PBEsol on HSE06 bands+SOC run on Na2Te (Fm-3m, cubic) finished: electron mobility at 300 K (mean over directions) = 133.3 cm²/(V s)
PBEsol on HSE06 bands+SOC run on InAlPAs (P3m1, trigonal), (0001) biaxial strain, ε = +1.5% finished: electron mobility at 300 K (mean over directions) = 1026 cm²/(V s), electron mobility at 300 K (in the strained plane, on average) = 1320 cm²/(V s), electron mobility at 300 K (normal to the strained plane) = 439.4 cm²/(V s), hole mobility at 300 K (mean over directions) = 130.1 cm²/(V s), hole mobility at 300 K (in the strained plane, on average) = 145.6 cm²/(V s), hole mobility at 300 K (normal to the strained plane) = 99.19 cm²/(V s)
PBEsol on HSE06 bands+SOC run on GaAlP2 (P-4m2, tetragonal), (110) biaxial strain, ε = +3.6% finished: electron mobility at 300 K (mean over directions) = 358.7 cm²/(V s), electron mobility at 300 K (in the strained plane, on average) = 461.7 cm²/(V s), hole mobility at 300 K (mean over directions) = 444.2 cm²/(V s), hole mobility at 300 K (in the strained plane, on average) = 357.2 cm²/(V s), hole mobility at 300 K (normal to the strained plane) = 618.2 cm²/(V s)
PBEsol on HSE06 bands+SOC run on antifluorite Li2Te (Fm-3m), at 3 GPa finished: electron mobility at 300 K (mean over directions) = 193.1 cm²/(V s), hole mobility at 300 K (mean over directions) = 80.92 cm²/(V s)
PBEsol on HSE06 bands+SOC run on cubic Mg2Si, -1.5% axial strain in the [001] direction finished: electron mobility at 300 K (mean over directions) = 588.6 cm²/(V s), electron mobility at 300 K (along the stress) = 373.4 cm²/(V s), electron mobility at 300 K (across the stress, on average) = 696.2 cm²/(V s), hole mobility at 300 K (mean over directions) = 186.4 cm²/(V s), hole mobility at 300 K (along the stress) = 197.4 cm²/(V s), hole mobility at 300 K (across the stress, on average) = 180.9 cm²/(V s) [experiment: unstrained Mg2Si (Fm-3m): electron mobility = 405 cm²/(V s) (300 K, Hall mobility), hole mobility = 65 cm²/(V s) (300 K, Hall mobility)]
PBEsol on HSE06 bands+SOC run on antifluorite Be2C finished: electron mobility at 300 K (mean over directions) = 2195 cm²/(V s), electron mobility at 300 K (along the stress) = 2195 cm²/(V s), electron mobility at 300 K (across the stress, on average) = 2195 cm²/(V s), hole mobility at 300 K (mean over directions) = 898.8 cm²/(V s), hole mobility at 300 K (along the stress) = 898.8 cm²/(V s), hole mobility at 300 K (across the stress, on average) = 898.8 cm²/(V s)
PBEsol on HSE06 bands+SOC run on rock-salt CaS (Fm-3m) finished: electron mobility at 300 K (mean over directions) = 79.91 cm²/(V s), electron mobility at 300 K (along the stress) = 79.91 cm²/(V s), electron mobility at 300 K (across the stress, on average) = 79.91 cm²/(V s)
PBEsol on HSE06 bands+SOC run on rocksalt SrS (Fm-3m, cubic) finished: electron mobility at 300 K (mean over directions) = 55.85 cm²/(V s), electron mobility at 300 K (in the strained plane, on average) = 55.85 cm²/(V s), electron mobility at 300 K (normal to the strained plane) = 55.85 cm²/(V s)